Formula & Space group & System & measured & Theory & Remark & Result \\
\hline
PtS & P42/mmc & -4.5% biaxial strain in the (100) plane & unstrained PtS (P42/mmc): volume 18.36 Å³/atom (diffraction) & PET-MAD-S 1.6 (machine-learned potential) & - & volume 17.7 Å³ per atom \\
rhombohedral Au$_4$CaCuMg$_2$ & R$\bar{3}$m & - & - & DFT-r2SCAN & - & shear modulus 20.4 GPa; Young's modulus 55.5 GPa; Poisson ratio 0.36; density 10.3 g/cm³; hydrostatic bulk modulus 60.1 GPa; universal anisotropy index 3.2 \\
tetragonal Au$_4$Ga$_3$La$_2$Sb & P$\bar{4}$m2 & neutral vacant lanthanum site, 30 atoms/cell & - & DFT-r2SCAN & - & mean outward shift of the defect site's first shell of neighbours 0.001 Å; largest shift of a host atom 0.151 Å \\
Na3Mn2InS6 & P-1 & - & - & r2SCAN shifted to the HSE06 gap & - & calculated onset above band gap 0.14 eV; onset of direct absorption at 10 per μm 2.46 eV; direct absorption at 589 nm 1.5 per μm; efficiency of an ideal solar cell 0.5 μm thick by direct absorption 24.6 % \\
Sr2Bi2Te5 & P-3m1 & - & - & r2SCAN+rVV10 & - & bulk modulus 32 GPa \\
SrPt6P2 & Pa-3 & - & - & DFT-r2SCAN & - & shear modulus 52.6 GPa; Young's modulus 144 GPa; Poisson ratio 0.37; density 14.2 g/cm³; hydrostatic bulk modulus 183 GPa; universal anisotropy index 0.00 \\
monoclinic O$_2$ScSeY & P2$_1$/m & - & - & DFT-r2SCAN & - & energy above hull 5 meV/atom; cohesive energy 6.60 eV/atom; density 4.73 g/cm³ \\
orthorhombic CuInS$_4$Ti & Imma & - & - & r2SCAN + SOC & The undoped crystal's own electrons and holes change the coefficient by 10 μV/K or more up to 10¹⁹ per cm³ at 300 K, up to 10²⁰ at 600 K and up to 10²¹ at 900 K, and the second set's often at heavier doping and lower temperature too. Those values hang on the gap, and on giving electrons and holes the same relaxation time. r2SCAN can close a real gap. HSE06 gives these bands a gap of 0.58 eV & undoped conductivity over relaxation time (a, 300 K) 2.3 ×10¹⁸ per Ω m s; undoped conductivity over relaxation time (a, 600 K) 5.8 ×10¹⁸ per Ω m s; undoped conductivity over relaxation time (a, 900 K) 11 ×10¹⁸ per Ω m s; undoped conductivity over relaxation time (b, 300 K) 0.43 ×10¹⁸ per Ω m s; undoped conductivity over relaxation time (b, 600 K) 2.1 ×10¹⁸ per Ω m s; undoped conductivity over relaxation time (b, 900 K) 5.2 ×10¹⁸ per Ω m s \\
fcc Au(111) contact on cubic Li$_2$Se(111) & - & - & - & r2SCAN+rVV10 with HSE06 band edges & this method failed a lab check: a barrier's change between two metals on one substrate & electron barrier 2.54 eV; hole barrier 1.14 eV \\
RhGeO4 & Cmmm & +1% uniaxial strain along [010] & - & MACE-MPA-0 (machine-learned potential) & without LO-TO splitting & top optical phonon 663 cm⁻¹ \\
Ba3MgSb2O9 & P63/mmc & - & - & DFT-r2SCAN & - & energy above hull 0.0 meV/atom; cohesive energy 5.10 eV/atom; density 6.36 g/cm³; formation energy with spin-orbit coupling -2.528 eV/atom \\
orthorhombic Ag$_2$P$_2$S$_{11}$Ti$_2$ & Pnma & - & - & r2SCAN + SOC & - & valence spin splitting 0.00 meV; valence spin splitting coefficient α 0.00 eV Å; conduction spin splitting 0.00 meV; conduction spin splitting coefficient α 0.00 eV Å \\
rhombohedral Na$_3$PaS$_8$Y$_3$ & R$\bar{3}$m & - & - & DFT-HSE06 & - & calculated least direct gap 1.74 eV \\
trigonal Ru$_3$Sc$_2$Sn & P$\bar{3}$m1 & - & - & DFT-r2SCAN & - & absorption of a small sphere in water (400 to 700 nm) 12 μm²/μm³; absorption of a small sphere in water (700 to 1350 nm) 8.8 μm²/μm³ \\
ScCu4In & F-43m & neutral Sc vacancy, Sc-rich & - & DFT-r2SCAN & - & unrelaxed formation energy 2.95 eV; change of net moment 0.0 μB \\
WFe2Be3 & P6/mmm & - & - & DFT-PBEsol & - & calculated band gap 0.00 eV \\